L12 Co$_3$Ta by RPA@r2SCAN -> formation energy -0.1 eV per atom
Ba$_3$Li$_2$Si$_2$ [Pbcm] by r²SCAN -> nearest neighbours (Li–Si) 2.78 Å, nearest neighbours (Ba–Si) 3.32 Å
InAg$_4$Sc [F-43m] by r²SCAN -> volume 19 Å³ per atom
Li3As [P63/mmc], holes by HSE06+SOC -> Seebeck coefficient at 900 K (doping 1e+18 per cm³) 632 μV/K, Seebeck coefficient at 900 K (doping 1e+19 per cm³) 455 μV/K, Seebeck coefficient at 900 K (doping 1e+20 per cm³) 268 μV/K, Seebeck coefficient at 900 K (doping 1e+21 per cm³) 118 μV/K
Pb$_4$Se$_2$STe [Cm] by GGA-PBEsol -> volume 29 Å³ per atom
B2 MgO by rigid-ion Morse (force field) -> volume 9 Å³ per atom; vs experiment: MgO (Fm-3m): volume = 9.31 Å³/atom (296 K, diffraction)
zinc-blende ZnS, interstitial Zr (Zr$_{\mathrm{i}}$) diffusion, q=+2 by HSE -> migration barrier (in all three dimensions) 0.81 eV
amorphous silicon calcium oxynitride (Si$_{0.62}$Ca$_{0.38}$O$_{1.219}$N$_{0.268}$) by r2SCAN+rVV10 (remark: a learned potential made the glass) -> Cahill-Pohl minimum thermal conductivity at 300 K 1.1 W/(m K), Cahill-Pohl minimum thermal conductivity at high temperature 1.3 W/(m K), longitudinal speed of sound 6.35 km/s, transverse speed of sound 3.58 km/s
AgTi$_2$ [I4/mmm], uniaxially strained by +2% along [100] by r²SCAN -> lowest optical phonon at the zone centre (negative if imaginary) 131.9 cm⁻¹
Ga$_2$Co$_3$La [P6/mmm], (20-21) surface by RPBE -> adsorption energy of H by RPBE -0.60 eV, adsorption energy of S by RPBE -2.475 eV, adsorption energy of H less that of S by RPBE 1.88 eV
PdZr$_2$Hf [P4/mmm] by r²SCAN -> quadrupole coupling size (Zr) 2.95 MHz, highest NQR line (Zr) 0.886 MHz, field gradient Vzz (Pd) -4.59 ×10²¹ V/m², field gradient's asymmetry (Pd) 0.00, quadrupole coupling size (Pd) 73.3 MHz, highest NQR line (Pd) 22.0 MHz
AsOF [Cc] by r2SCAN+rVV10 -> volume 16 Å³ per atom
Nb4VC2N3 [Amm2] by SCAN+rVV10 -> density of states within about 0.4 eV of the Fermi level 0.494 states/eV per atom
Ta$_2$Bi$_2$SrO$_9$ [I4/mmm], (001) surface, outermost layer SrO, subsurface 2 O, from the bulk band edges by r²SCAN -> surface electron affinity 1.5 eV; vs experiment: Ta2Bi2SrO9 (Cmc21): surface electron affinity = 3.4 eV (film, XPS)
GdCsS$_2$ [R-3m], (10-11) surface, outermost layer a half-occupied layer of Cs, subsurface S by r2SCAN+rVV10 -> moment within spheres of topmost atoms (Gd) 6.96 μB
Cd3ZnO4 [Pmn21] by r²SCAN (remark: may be too low, without LO-TO splitting) -> highest phonon frequency 526 cm-1